{"formula": "chromium monosilicide", "sg": "P2_1/c", "case": "[100] axis strained uniaxially by -3%", "experiment": "unstrained CrSi (P213): band gap 0 eV (metallic, no gap)", "xc": "M06-SX", "calculated VBM–CBM gap [eV]": 0.00}
{"formula": "ordered Zn2PI0.5Br0.5", "sg": "I-4", "xc": "M06-SX", "calculated VBM–CBM gap [eV]": 2.87}
{"formula": "Ba5Ge3F", "sg": "I4/mcm", "xc": "r²SCAN", "calculated VBM–CBM gap [eV]": 0.00}
{"formula": "Pt2Pd2Fe3Co3", "sg": "Pmn2_1", "case": "2/2 superlattice", "xc": "r²SCAN", "calculated VBM–CBM gap [eV]": 0.00}
{"formula": "CdI2-type SiS2", "sg": "P-3m1", "case": "sheet, 1 layer", "xc": "rVV10", "calculated VBM–CBM gap [eV]": 1.37}
{"formula": "PtIn6Ge2O9", "sg": "Fm-3m", "xc": "HSE06", "calculated VBM–CBM gap [eV]": 2.54}
{"formula": "Cu2SnS2Se", "sg": "Cmc2_1", "xc": "HSE06", "calculated VBM–CBM gap [eV]": 0.61}
{"formula": "tetragonal hafnium(IV) oxide", "case": "shear strain of +5.4% between the [001] and [110] directions", "experiment": "unstrained HfO2 (monoclinic, P21/c): band gap 6.0 eV (approximate)", "xc": "M06-2X", "calculated VBM–CBM gap [eV]": 9.38}
{"formula": "gallium albite (NaGaSi3O8)", "xc": "HSE06", "calculated VBM–CBM gap [eV]": 6.48}
{"formula": "SnPtO4", "sg": "P2/m", "xc": "LDA", "calculated VBM–CBM gap [eV]": 0.46}
{"formula": "La5In2Sn", "sg": "I4/mcm", "xc": "r²SCAN", "calculated VBM–CBM gap [eV]": 0.00}
{"formula": "tetrapalladium sulfide", "sg": "P-42_1c", "case": "[100] axis strained uniaxially by +3.6%", "xc": "HSE06", "calculated VBM–CBM gap [eV]": 0.00}
{"formula": "ordered Hg0.8Cd0.2S", "sg": "R3m", "xc": "HSE06", "calculated VBM–CBM gap [eV]": 0.62}
{"formula": "C11H17NO4", "sg": "Cc", "xc": "HSE06", "calculated VBM–CBM gap [eV]": 6.29}
{"formula": "AuPS2", "sg": "Pm", "xc": "HSE06+D3(BJ)", "calculated VBM–CBM gap [eV]": 1.49}
{"formula": "CaSb2O4", "sg": "C2/m", "xc": "GGA-PBEsol", "calculated VBM–CBM gap [eV]": 2.04}
{"formula": "NiTe2", "sg": "Pa-3", "experiment": "NiTe2 (P-3m1): band gap 0 eV (a metal, no gap)", "xc": "HSE12", "calculated VBM–CBM gap [eV]": 0.00}
{"formula": "Gd(TeO3)F", "sg": "P2_1/m", "xc": "HSE06", "calculated VBM–CBM gap [eV]": 4.48}
{"formula": "Aurivillius-phase strontium bismuth tantalum oxide", "sg": "Cmc2_1", "experiment": "band gap 3.94 eV (photoconductivity)", "xc": "HSE06", "calculated VBM–CBM gap [eV]": 3.78}
{"formula": "Au8GaAl2", "sg": "C2/m", "xc": "r²SCAN", "calculated VBM–CBM gap [eV]": 0.00}
{"formula": "GeSc4Se7", "sg": "P-3m1", "case": "+2.25% uniaxial strain along [11-20], other dimensions held", "xc": "MGGAC", "calculated VBM–CBM gap [eV]": 1.54}
{"formula": "SrBi2O4", "sg": "C2/m", "case": "biaxially strained by -0.75% in the (100) plane", "xc": "HSE06+D3(BJ)", "calculated VBM–CBM gap [eV]": 3.72}
{"formula": "C12H14N4O4", "sg": "P-1", "xc": "r²SCAN+rVV10", "calculated VBM–CBM gap [eV]": 1.79}
{"formula": "Tl3SrNi2F9", "sg": "P-3m1", "xc": "r²SCAN+U", "calculated VBM–CBM gap [eV]": 4.28}
{"formula": "Mn5Sn(PO4)6", "sg": "P1", "xc": "HSE06", "calculated VBM–CBM gap [eV]": 1.95}
{"formula": "Pb2MgSSe2", "sg": "I4mm", "case": "at the lattice parameters of Pb2CdSSe2", "xc": "r²SCAN", "calculated VBM–CBM gap [eV]": 1.33}
{"formula": "CaPdBi", "sg": "Pnma", "xc": "r²SCAN", "calculated VBM–CBM gap [eV]": 0.00}
{"formula": "CaGa3Al", "sg": "I4mm", "xc": "AM05", "calculated VBM–CBM gap [eV]": 0.00}
{"formula": "TiTa4Re5", "sg": "P4/mmm", "xc": "r²SCAN", "calculated VBM–CBM gap [eV]": 0.00}
{"formula": "Li2CaLaF8", "sg": "I-4", "xc": "HSE06", "calculated VBM–CBM gap [eV]": 0.00}
{"formula": "ErVO4", "sg": "I41/amd", "xc": "vdW-DF2", "remark": "4f levels left out", "calculated VBM–CBM gap [eV]": 2.72}
{"formula": "alpha-titanium nitride iodide", "sg": "Pmmn", "xc": "HSE06", "calculated VBM–CBM gap [eV]": 0.44}